H13C6S2N3O9 (P-1, Z = 2, 293 K, diffraction) | experimental | conventional cell volume 655 Å³
CeAgAs2 (P4/nmm, Z = 2, diffraction) | experimental | conventional cell volume 175 Å³
CdTe (zincblende (B3), F-43m, Z = 4) | experimental | conventional cell volume 267 Å³
LaIrP (I41md, Z = 4, X-ray diffraction) | experimental | conventional cell volume 246 Å³
Eu2CuO4 (T', I4/mmm, Z = 2, ceramic, sintered 1100 C, argon annealed 885 C) | experimental | conventional cell volume 181 Å³
Ce3Ge6Pd20 (Fm-3m, 116 atoms per cell, diffraction) | experimental | conventional cell volume 1930 Å³
CsTlF3 (Fm-3m, Z = 8, synchrotron powder XRD) | experimental | conventional cell volume 870 Å³
MnBi (P63/mmc, 4 atoms per cell, powder X-ray diffraction) | experimental | conventional cell volume 97 Å³
VS (hexagonal, P63/mmc, Z = 2) | experimental | conventional cell volume 57 Å³
Ba3Ga2Ge4O14 (P321, Z = 1, diffraction) | experimental | conventional cell volume 330 Å³
CsNO3 (P31, 45 atoms per cell, diffraction) | experimental | conventional cell volume 810 Å³
NdFe12B6 (SrNi12B6 type, R-3m, hexagonal axes, 57 atoms per cell, 298 K, metastable, impurity phase present) | experimental | conventional cell volume 603 Å³
Ce2CuBiS5 (Pnma, Z = 4, single crystal, single-crystal X-ray diffraction) | experimental | conventional cell volume 800 Å³
Sc5Si3 (P63/mcm, 16 atoms per cell, cell quoted from ICSD entry 23932) | experimental | conventional cell volume 311 Å³
NaBH4 (tetragonal, P42/nmc, Z = 2, 78 K, body-centred cell, X-ray diffraction) | experimental | conventional cell volume 112 Å³
GaPO4 (C2221, 24 atoms per cell, powder, diffraction) | experimental | conventional cell volume 335 Å³
HfPtGe (Pnma, Z = 4, powder XRD) | experimental | conventional cell volume 199 Å³
KH2C2SO4F3 (P21/c, Z = 4, 130 K, diffraction) | experimental | conventional cell volume 726 Å³
V5Ge3 (D8_8 type, P63/mcm, 16 atoms per cell, hot-pressed specimen with 38 at-% Ge, X-ray diffraction) | experimental | conventional cell volume 226 Å³
Pd5CdSe (P4/mmm, 7 atoms per cell, powder XRD) | experimental | conventional cell volume 112 Å³
Cr3C2 (Pnma, Z = 4, diffraction) | experimental | conventional cell volume 180 Å³
C8H9N3O (P-1, 42 atoms per cell, 200 K, diffraction) | experimental | conventional cell volume 402 Å³
K3YV2O8 (P-3m1, Z = 1, 293 K, diffraction) | experimental | conventional cell volume 229 Å³
MnSi (cubic B20, P213, 8 atoms per cell, X-ray diffraction) | experimental | conventional cell volume 95 Å³
NH6CoC6PO3 (P-1, 36 atoms per cell, 180 K, diffraction) | experimental | conventional cell volume 369 Å³
Ta5Sb4 (Ti5Te4 type, I4/m, Z = 2) | experimental | conventional cell volume 372 Å³
LiZnAs (fluorite, F-43m, 12 atoms per cell) | experimental | conventional cell volume 208 Å³
LuNi2Sn (Fm-3m, Z = 4, diffraction) | experimental | conventional cell volume 255 Å³
Ga2RhC4Cl7O4 (P-1, 36 atoms per cell, diffraction) | experimental | conventional cell volume 824 Å³
NbN (B1, Fm-3m, Z = 4) | experimental | conventional cell volume 84 Å³
EuH2 (Pnma, 12 atoms per cell, powder X-ray diffraction) | experimental | conventional cell volume 172 Å³
MnCO3 (rhodochrosite, R-3c, hexagonal axes, 30 atoms per cell, single crystal, X-ray diffraction) | experimental | conventional cell volume 308 Å³